formula & space group & system & functional & result & lab value \\
\hline
Ge7Si4C & Cm & neutral Ge_Si defect (site 4 of 4), 36 atoms per supercell & LDA & electronic density of states near the Fermi level (within about 0.4 eV) 0.078 states/eV per atom & - \\
B19 TiAu & Pmma & - & HSEsol & electronic density of states near the Fermi level (within about 0.4 eV) 0.520 states/eV per atom; spin polarization ratio near the Fermi energy 3.04 %; highest spin magnetic moment among all atomic sites 1.085 μB & ordered moment 0.15 μB (orthorhombic Pmma, for Ti, neutron diffraction) \\
Nb2VAu2 & I4/mmm & Mn substituting for V, 1 in 5 & GGA-PBEsol & electronic density of states near the Fermi level (within about 0.4 eV) 0.713 states/eV per atom & - \\
Sr3Al2SnO9 & P-3m1 & neutral Sr vacancy (site 2 of 2), 45-atom cell & r2SCAN-L & electronic density of states near the Fermi level (within about 0.4 eV) 0.707 states/eV per atom & - \\
RhPt2CuAl8 & P422 & Pd_Pt defect (next to 8 Al and 2 Cu), 1-in-4 replacement & BEEF-vdW & electronic density of states near the Fermi level (within about 0.4 eV) 0.414 states/eV per atom & - \\
Cu7Zn2 & P-62m & neutral Zn_Cu defect (13-fold site), 27 atoms per supercell & HSE & electronic density of states near the Fermi level (within about 0.4 eV) 0.225 states/eV per atom & - \\
Hf9Ni11 & I4/m & at 6 GPa & r2SCAN+SOC & electronic density of states near the Fermi level (within about 0.4 eV) 0.591 states/eV per atom & - \\
TaV2Ga & P4/mmm & Sn_Ga defect, x_Sn = 25% & OFR2 & electronic density of states near the Fermi level (within about 0.4 eV) 0.873 states/eV per atom & - \\